Calculated properties

Cu2O [Pn-3m]
functional: r2SCAN
shear modulus: 8 GPa
Young's modulus E: 22 GPa
measured: shear modulus = 10.35 GPa (Cu2O type, Hill average from single-crystal elastic constants, ultrasonic pulse), Young's modulus = 30.12 GPa

ε-TaN [P-62m, no. 189]
functional: r2SCAN
shear modulus: 199 GPa
Young's modulus E: 497 GPa
measured: Young's modulus = 575.65 GPa (ε, 293 K)